Simulation summary

Formula; Space group; System; measured; Theory; Remark; Result
Cu5MgO8; F-43m, cubic; -; -; r2SCAN meta-GGA; -; K0 180 GPa
orthorhombic GeSe(100)/cubic HgF2(111) interface; -; -; -; r2SCAN+rVV10; -; "work of interfacial separation 0.53 J m-2; closest atomic contact across the interface 2.03 Å; interface dipole potential step ΔV -1.59 eV"
elemental tantalum (Ta); Im-3m, cubic; Re_{Ta} defect, 1 in 32; -; r2SCAN meta-GGA; -; substitution energy E_sub -1.10 eV
InAs/InAlAs (In fraction 0.0625) heterojunction, coherently strained to (001)-oriented InP; -; -; -; HSE06 + spin-orbit coupling; -; "CBM of In0.0625Al0.9375As relative to InAs 0.847 eV; VBM of InAs relative to In0.0625Al0.9375As 0.494 eV; calculated Eg(InAs) 0.319 eV; calculated Eg(In0.0625Al0.9375As) 1.660 eV"
Sc3MgGa2; P4/mmm, tetragonal; -; -; r2SCAN meta-GGA; -; N(EF) 0.56 per eV per atom
Ni8Zn; I4/mmm, tetragonal; -; -; r2SCAN meta-GGA; -; "shear modulus G 95.7 GPa; modulus of elasticity 249 GPa; Poisson ratio (ν) 0.30; mass density 9.22 g/cm³; B 208 GPa; Ranganathan–Ostoja-Starzewski anisotropy index 1.0"
CoCrAs2; Pmn21; (100) surface, 10.4 Å film; -; r2SCAN meta-GGA; doubtful: it includes the strain energy of another functional's geometry; E_surf 1.35 J m-2
CrRu3; P63/mmc, hexagonal; -; -; r2SCAN meta-GGA; -; "mass density 11.00 g/cm³; ΔE vs. competing phases 41 meV/atom; atomization energy per atom 5.55 eV per atom; N(EF) 0.76 per eV per atom"
SrAg2Ge2; I4/mmm, tetragonal; -; -; r2SCAN meta-GGA; -; (ρλ)_c 12.65 10⁻¹⁶ Ω m²
AgSn2Br5; C2/c; -; -; DFT (PBEsol); doubtful; hole effective mass (harmonic mean over directions) 0.864 m0
orthorhombic BaCu2Se2; -; -; band gap 1.63 eV (diffuse reflectance); HSE06+D3; -; "calculated minimum direct band gap 1.72 eV; calculated fundamental gap including spin–orbit effects 1.66 eV; mass density 6.81 g/cm³; ΔE vs. competing phases -51 meV/atom"
CsMg2P3O10; Pbcn, orthorhombic; -; -; r2SCAN meta-GGA; -; "C11 101 GPa; C12 37.9 GPa; C13 50.6 GPa; C22 55.5 GPa; C23 48.9 GPa; C33 98.5 GPa"